DFT results

[r2SCAN+rVV10] orthorhombic germanium monotelluride: electron effective mass m* = 0.15 m₀
[r2SCAN meta-GGA] Sr8Al7 (100) [P2_13], Sr-terminated, with Sr and 2 Sr beneath: work function Φ = 2.43 eV
[r2SCAN+rVV10] CsLuMnSe3 [Cmcm]: VB1–VB2 splitting in the spin channel of the VBM = 0.00 eV
[r2SCAN+rVV10] film of cubic Pd (111) on hexagonal Ti3Al (10-10), fit 3: work of separation W_sep = 5.53 J/m^2, minimum distance across the interface d_min = 2.49 Å, work function of Pd minus that of Ti3Al = 1.78 eV
[HSE06 hybrid DFT] K3ScP2 [Ibam]: calculated Eg (direct) = 1.86 eV, calculated band gap including spin-orbit coupling = 1.86 eV
[r2SCAN meta-GGA] K2CrTe3O12 [C2/m]: magnetic moment per atom = 0.00 Bohr magnetons per atom
[PBEsol+D3] Hg4BiS2Cl5 [P2_1] (remark: doubtful: it includes the strain energy of another functional's geometry): E_form = -0.65 eV per atom
[r2SCAN meta-GGA] Ti2Si3C5 [P3m1] (remark: doubtful): direction-averaged hole mass mh (harmonic mean) = 1.946 m₀
[r2SCAN+U] La2NiMnO6 [R-3]: mass per unit volume = 6.63 g/cc
[DFT (PBEsol)] In2Ga4PSb5 [P3m1] (remark: without LO-TO splitting): top zone-centre optical mode = 328 cm-1
[r2SCAN meta-GGA] FeCrN2 [I-42d]: μ_0M_s = 0.54 T, DOS spin polarization at EF = -100 %
[r2SCAN+rVV10] K2PdP2 [Cmcm]: energy above the hull (EAH) = 0.0 meV per atom, cohesive energy (E_coh) = 3.30 eV per atom, mass per unit volume = 3.19 g/cc [experiment: density 3.142 g/cm³ (K2PdAs2 type, X-ray)]
[DFT (PBEsol)] Mn2AgAl3 [P4/mmm] (remark: without LO-TO splitting): top zone-centre optical mode = 347 cm-1
[HSE06 hybrid DFT] ordered In0.25Al0.75 [Cmmm]: calculated energy band gap = 0.00 eV
[r2SCAN meta-GGA] rock-salt magnesia, B incorporated on the Mg sublattice paired with Na incorporated on the Mg sublattice: E_bind for (B_Mg-Na_Mg)⁰ formed from B_Mg⁺ + Na_Mg⁻ (> 0 is attractive) = 0.85 eV, E_bind for (B_Mg-Na_Mg)⁻ formed from B_Mg⁰ + Na_Mg⁻ (> 0 is attractive) = 0.19 eV, E_bind for (B_Mg-Na_Mg)²⁻ formed from B_Mg⁻ + Na_Mg⁻ (> 0 is attractive) = -0.03 eV
[optB86b-vdW] ZrTiVN3 [P-3m1], P-3m1 order with 0% unlike pairs: D(E) averaged from about 0.4 eV below to about 0.4 eV above EF = 0.590 states/eV per atom
[r2SCAN and r2SCAN+rVV10] BaAu2SiSe3S [P1] (remark: signs depend on the cell's orientation): electro-optic coefficient r21 = -6.86 pm/V, electro-optic coefficient r31 = 5.90 pm/V, electro-optic coefficient r62 = -1.58 pm/V, electro-optic coefficient r53 = 1.15 pm/V, electro-optic coefficient r12 = -0.68 pm/V, electro-optic coefficient r22 = -0.64 pm/V
[HSE06 hybrid DFT] Cu2CdGeSeS3 [Cm], interstitial H: transition level (+/−) above Ev = 1.22 eV, transition level (+/−) below Ec = 0.19 eV
[r2SCAN meta-GGA] Ba4AuSn [C2/c]: magnetic moment per atom = 0.04 Bohr magnetons per atom
[r2SCAN meta-GGA] Y2ScAlN [P4/mmm]: imaginary dielectric function ε2 (interband only) at 3 eV = 12, imaginary dielectric function ε2 (interband only) at 5 eV = 5.6
[r2SCAN meta-GGA] Y5Sn [Cmmm]: mean Y Bader volume = 26.4 Å^3, mean Sn Bader volume = 45.4 Å^3
[r2SCAN meta-GGA] CsEuF3 [Pm-3m]: magnetic moment per atom = 1.40 Bohr magnetons per atom
[DFT (PBEsol)] Pd4Ag2ZnGa [P4/mmm]: lowest zone-centre optic mode frequency (negative when imaginary) = 106.8 cm-1
[vdW-DF3-opt2] BaMn2As2 (barium manganese arsenide) [I4/mmm]: longitudinal elastic wave velocity = 4.00 km/s, transverse sound velocity = 2.32 km/s, ΘD = 275 K [experiment: Debye temperature 246 K (tetragonal ThCr2Si2-type, calorimetric, low-temperature heat capacity)]
[Boltzmann equation in r2SCAN+rVV10] Se8S [C2]: coherence fraction κC/(κP + κC) at 300 K from r2SCAN BTE calculations = 10.89 %, highest-to-lowest directional ratio of lattice thermal conductivity κl at 300 K obtained by solving the BTE with r2SCAN force constants = 4.47, lowest directional κL at 300 K (r2SCAN, phonon BTE) = 0.71 W/mK, r2SCAN BTE mode-averaged phonon linewidth normalized by frequency at 300 K = 3.21 %, r2SCAN BTE lattice thermal conductivity at 300 K, averaged over x, y and z = 1.57 W/mK
[r2SCAN meta-GGA] CaIr2Si2 [P4/nmm]: average partial charge on calcium by Bader partitioning = 1.43 e, average partial charge on iridium by Bader partitioning = -1.88 e, average partial charge on silicon by Bader partitioning = 1.16 e
[r2SCAN + SOC] La2Co3As4 [P-4m2]: spin magnetization = 0.06 T
[r2SCAN+rVV10] AgPbBi3Te3 (210) [Pm-3m] (remark: perhaps lowered by a distortion): γ_surf = 0.45 J/m^2
[r2SCAN meta-GGA] BeCN2 [I-4m2], at 300 K: a-axis lattice thermal conductivity = 63 W/mK, phonon thermal conductivity along b = 63 W/mK, c-axis lattice thermal conductivity = 50 W/mK
[HSE06 hybrid DFT] glassy La2O3, Zn incorporated on the La site (remark: this method failed its lab check; a learned potential made the glass): site-to-site standard deviation of the ε(0/-1) transition level relative to the valence band maximum = 0.24 eV
[r2SCAN meta-GGA] LaPt5Ga2 [Immm]: imaginary dielectric function ε2 (interband only) at 3 eV = 14, imaginary dielectric function ε2 (interband only) at 5 eV = 7.0
[r2SCAN with the gap of HSE06, with independent particles] WO3 (tungstic oxide) [P2_1/c]: largest principal refractive index in the long-wavelength limit = 2.35, oscillator energy in the single-oscillator model of refractive index dispersion = 6.4 eV